With r²SCAN+rVV10, we obtain for trigonal Y$_2$CI$_2$ [#164] an elastic constant C$_{11}$ of 121 GPa, an elastic constant C$_{12}$ of 33.6 GPa, an elastic constant C$_{13}$ of 9.5 GPa, an elastic constant C$_{33}$ of 46.3 GPa, an elastic constant C$_{44}$ of 9.9 GPa and an elastic constant C$_{14}$ of 0.8 GPa.
Calculations on GaB2P3 [Imm2] with MACE-MPA-0 (machine-learned potential) yield a V/N of 14.0 Å3/atom.
With DFT-r2SCAN, we obtain for the (101) tetragonal CdMgSi$_2$As$_4$ surface [#82] (terminated by a half-occupied layer of As over Mg, from the bulk band edges) a surface electron affinity of 3.26 eV.
Calculations on trigonal Zr$_2$HfSe$_6$ [#162] with r²SCAN+rVV10 yield a m$_e$* of 0.56 m_0.
With DFT-r2SCAN, we obtain for trigonal ZnAu$_6$La$_2$ [#164] a PDOS(E$_F$) of lanthanum 5d orbitals per eV per atom of La of 0.76, a PDOS(E$_F$) of lanthanum 4f orbitals per eV per atom of La of 0.10, a PDOS(E$_F$) of gold 5d orbitals per eV per atom of Au of 0.058 and a PDOS(E$_F$) of zinc 3d orbitals per eV per atom of Zn of 0.007.
Calculations on FeGe2Zr [P4/nmm, #129] with DFT-r2SCAN yield a max. atomic-sphere spin moment m$_s$ of 2.89 μ_B.
Calculations on cubic Ni$_4$Sr$_3$Sb$_4$ [#217] with DFT-r2SCAN yield an ε$_2$^inter(0.5 eV) of 61, an ε$_2$^inter(0.75 eV) of 30, an ε$_2$^inter(1 eV) of 25, an ε$_2$^inter(1.25 eV) of 16, an ε$_2$^inter(1.5 eV) of 12 and an ε$_2$^inter(2 eV) of 11.
Calculations on hexagonal PbCuHo [#186] with r²SCAN + SOC (remark: The undoped crystal's own electrons and holes change the coefficient by 10 μV/K or more up to 10²⁰ per cm³ at 300 K, up to 10²⁰ at 600 K and up to 10²¹ at 900 K, and the second set's often at heavier doping and lower temperature too. Those values, of which some even have their sign reversed, hang on the overlap, and on giving electrons and holes the same relaxation time. r2SCAN can close a real gap. In the DFT code and without spin-orbit coupling, HSE06 gives these bands no gap) yield an intrinsic conductivity normalised by the relaxation time τ at 300 K of 76 ×10¹⁸ per Ω m s, an intrinsic conductivity normalised by the relaxation time τ at 600 K of 76 ×10¹⁸ per Ω m s and an intrinsic conductivity normalised by the relaxation time τ at 900 K of 77 ×10¹⁸ per Ω m s.
With PBE0, we obtain for cubic beryllium dichloride [#198] a V/N of 20.6 Å3/atom. Measurements on BeCl2 (Ibam) find a volume of 22.58 Å³/atom (diffraction).
With DFT-r2SCAN, we obtain for hexagonal IrRhMg$_4$Ge$_2$ [#187] a bulk modulus of 104 GPa.
Calculations on cubic ZnPtCoZr [#216] with rSCAN yield a magnetic moment of 0.26 μB per atom.
With HSEsol, we obtain for tetragonal Cd$_2$OTe [#122] a heat of formation of -0.70 eV atom⁻¹.